First-principles data

[r²SCAN+SOC] WTa₂B₄ (Immm, #71): volume per atom = 10.1 Å³/atom
[PET-OMat-S (machine-learned potential)] CoHfGe₂ (P4/nmm, #129): volume per atom = 15.9 Å³/atom
[MACE-MPA-0 (machine-learned potential)] Zn₂Co₂Ge (P3̄m1, #164), -0.8% strain applied along the [112̄0] axis: volume per atom = 13.8 Å³/atom
[DFT (PBEsol)] RhBaRbF₆ (F4̄3m, #216): volume per atom = 15.4 Å³/atom
[rVV10] C₂Cl₄N₃As (Cmcm, #63): volume per atom = 19.7 Å³/atom
[SevenNet-l3i5 (machine-learned potential)] Ba3Au2Zn2As4 (P-3m1), +1.5% uniaxial strain along [1-100]: volume per atom = 27.2 Å³/atom
[r²SCAN+D4] CdOHCl (P3̄m1, #164): volume per atom = 15.3 Å³/atom [expt.: CdOHCl (P63mc): volume = 14.87 Å³/atom (diffraction)]
[rVV10] C₁₃H₁₀N₄Te₅ (C2, #5): volume per atom = 14.8 Å³/atom
[DFT (r2SCAN)] HgLu₃N (Pm3̄m, #221): volume per atom = 19.9 Å³/atom
[N12] ordered Cd₀.₆Hg₀.₄Te (R3m, #160): volume per atom = 35.0 Å³/atom
[PBEsol+D3(BJ)] Ga₃CuAs₂Se₂ (P4̄m2, #115): volume per atom = 21.8 Å³/atom
[r²SCAN+rVV10] UYRb₂Se₄ (P2/m, #10): volume per atom = 31.2 Å³/atom